Task: estimate the DFT-HSE06 result for Cu2 La1 S4 Y1 in No. 119.
Answer: theoretical smallest direct gap 2.064 eV

Q: What does DFT-r2SCAN give for a film with its surfaces parallel to the (11-20) planes of Ge2 Pt2 Zn1 (around 9 Å in thickness, indices relative to the ordered structure's axes, outermost Pt exchanged for Pd)?
A: The density of states within about 0.2 eV of the Fermi level is 0.309 states/eV per atom.

Task: estimate the DFT-r2SCAN result for Au1 La1 O1 S1 in No. 4.
Answer: energy above hull 87 meV/atom, cohesive energy 5.41 eV/atom, density 6.58 g/cm³ and formation energy with spin-orbit coupling -2.117 eV/atom

Q: What does DFT (LDA) give for a neutral missing scandium atom in Co1 Ga10 Ni1 Sc2 in No. 123 (28-atom simulation cell, with respect to the elemental phases) (remark: doubtful: it includes the strain energy of another functional's geometry)?
A: The formation energy is 2.80 eV.

Q: What does DFT-r2SCAN give for Sr2AgO3 in Immm?
A: The wavelength (dip in reflectance) is 510 nm and the reflectance (dip in reflectance) is 13 %.

Task: estimate the r2SCAN+rVV10 result for F-43m BP(100) on Ibam Ba2ZnBi2(010).
Answer: work of separation 1.06 J/m², shortest distance across 2.79 Å and interface dipole 2.59 eV

Task: estimate the r2SCAN+rVV10 result for Ca1 Ce2 Cs2 Se6 in No. 12.
Answer: energy above hull 46 meV/atom, cohesive energy 4.48 eV/atom and density 4.48 g/cm³

Q: What does DFT-PBEsol give for Ge6 Hf1 Mn6 in No. 191?
A: The current weighted mean free path at 300 K is 4.8 nm and the size of the currents spin polarisation is 0.0 %.

Q: What does DFT-r2SCAN give for FeIrGa in C2/m?
A: The self-consistent anisotropy field in r2SCAN is 13.8 T, the self-consistent magnetic hardness κ in r2SCAN is 2.77, the self-consistent bound on the energy product in r2SCAN is 161 kJ/m³ and the magnetisation μ0M in r2SCAN is 0.90 T.

Task: estimate the DFT-r2SCAN result for Ta2FeNi in Amm2.
Answer: mean Bader basin volume (Ta) 14.1 Å³, mean Bader basin volume (Fe) 14.4 Å³ and mean Bader basin volume (Ni) 14.3 Å³

Task: estimate the HSE06 with spin–orbit coupling result for Al0.1875Ga0.8125As/In0.375Ga0.625P on GaAs(001).
Answer: electron barrier from the first layer into the second 0.096 eV, hole barrier from the first layer into the second 0.322 eV, theoretical first layer's gap 1.534 eV and theoretical second layer's gap 1.951 eV

Task: estimate the DFT-r2SCAN result for K3NaTe4O10 in Pm.
Answer: lowest optical phonon at the zone centre (negative if imaginary) -115.0 cm⁻¹, mean electronic relative permittivity 2.913 and long-wavelength refractive index (mean over directions) 1.707

Task: estimate the DFT-HSE06 result for the (11-1) surface of Cd2Ge2AsP3 in C2 (ending in As over CdGe, from the bulk band edges).
Answer: surface ionization energy 5.47 eV

Task: estimate the r2SCAN+U result for Na3LiCuTeO6 in C2.
Answer: magnetic moment 0.08 μB per atom

Task: estimate the r2SCAN+rVV10 result for electron self-trapping in Ac2 Cs2 Se6 Zr1 in No. 12.
Answer: trapping energy 0.05 eV, level below conduction band 0.35 eV and distortion energy 0.30 eV

Task: estimate the DFT-r2SCAN result for Ca2 Nb1 O7 Sb1 in No. 46.
Answer: magnetic moment 0.00 μB per atom

Q: What does DFT-r2SCAN give for Ag2 Nb1 Pd9 in No. 123?
A: The elastic constant (C11) is 218 GPa, the elastic constant (C12) is 158 GPa, the elastic constant (C13) is 144 GPa, the elastic constant (C33) is 214 GPa, the elastic constant (C44) is 78.8 GPa and the elastic constant (C66) is 90.4 GPa.

Q: What does r2SCAN+U shifted to the HSE06 gap give for F4 In2 Mn1 in No. 139?
A: The refractive index at long wavelengths is 1.99, the electronic permittivity is 3.97, the refractive index at 589 nm is 2.10, the birefringence at long wavelengths is 0.007, the birefringence at 589 nm is 0.015 and the Abbe number is 12.

Task: estimate the r2SCAN+rVV10 result for single-layer phosphorene contacted by CoSi2(110) (remark: the sheet didn't stay whole).
Answer: unrelaxed work of separation 1.95 J/m², spacing 2.33 Å, work function of the contact 5.02 eV and change of vacuum level on adding the sheet -0.353 eV

Experiment gives unstrained SiO2 (tridymite, Cc) a refractive index of 1.47 (at 589 nm, average over directions). Experiment gives unstrained SiO2 (α-quartz, P3121) an exciton binding energy of 0.6 eV (single crystal, approximate, absorption edge minus first exciton peak).
Q: What does HSE06+BSE give for silica (SiO2) in No. 9 (ε_biax = +1.5% in the (001) plane, all other strains zero)?
A: The binding energy of the lowest direct exciton is 1.453 eV and the refractive index at 589 nm with excitons is 1.543.

Measurements on HfSiO4 (I41/amd) find a thermal conductivity of 11 W/(m K) (polycrystal, 295 K).
Task: estimate the DFT-r2SCAN result for scheelite-type hafnium silicate.
Answer: lowest optical phonon at the zone centre (negative if imaginary) 151.1 cm⁻¹, mean lattice thermal conductivity at 300 K 15.52 W/(m K), lattice thermal conductivity across the c axis at 300 K 17.72 W/(m K), lattice thermal conductivity along the c axis at 300 K 11.13 W/(m K) and mean lattice thermal conductivity at 300 K with a single isotope of each element 15.62 W/(m K)

Task: estimate the DFT-HSE06 result for a (001) slab of Al4 Cu1 Ga1 Se8 in No. 111 (terminated by a half-occupied layer of Cu over 2 Se, from the bulk band edges).
Answer: surface ionization energy 5.83 eV

Task: estimate the r2SCAN+rVV10 result for Ta4AlC3(0001) [P63/mmc]/CaF2(110) [Fm-3m] (remark: this method failed a lab check: work of separation).
Answer: work of separation 0.77 J/m²

Task: estimate the DFT-r2SCAN result for ordered Mg0.2Zn0.8O in No. 156 (calculated at 600 K).
Answer: median free path (heat carriers) 29 nm, median speed (heat carriers) 2.8 km/s and median lifetime (heat carriers) 12 ps